DFT results

[HSE06] Fr₂CuO₂ (I4/mmm, no. 139): maximum absolute site-projected moment within Cu spheres = 0.36 μB, maximum absolute site-projected moment within O spheres = 0.32 μB
[HSE06] LiCoF4 (P21/c): maximum absolute site-projected moment within Co spheres = 3.15 μB, maximum absolute site-projected moment within F spheres = 0.16 μB; vs measured: ordered moment 3.62 μB (for Co, at 2 K, by neutron diffraction, on a powder)
[HSE06] BaNb₂F₁₁ (Ibam, no. 72): maximum absolute site-projected moment within Nb spheres = 0.24 μB
[HSE06] SbP₂O₇ (P2₁, no. 4): maximum absolute site-projected moment within Sb spheres = 0.18 μB
[HSE06] Fe6OF11 (Amm2): maximum absolute site-projected moment within Fe spheres = 3.98 μB, maximum absolute site-projected moment within O spheres = 0.28 μB
[HSE06] CrSO4·5H2O (P-1): maximum absolute site-projected moment within Cr spheres = 3.18 μB
[HSE06] CuMgBr₄ (C2/m, no. 12): maximum absolute site-projected moment within Cu spheres = 0.61 μB
[HSE06] TaWO₄ (Cmmm, no. 65): maximum absolute site-projected moment within W spheres = 1.36 μB
[HSE06] CuSO₄·3H₂O (Cc, no. 9): maximum absolute site-projected moment within Cu spheres = 0.80 μB
[HSE06] elpasolite Rb₂NaFeF₆: maximum absolute site-projected moment within Fe spheres = 4.13 μB
[HSE06] PaCBr (C2/m, no. 12): maximum absolute site-projected moment within Pa spheres = 0.43 μB
[HSE06] O3-NaCrO₂: maximum absolute site-projected moment within Cr spheres = 2.48 μB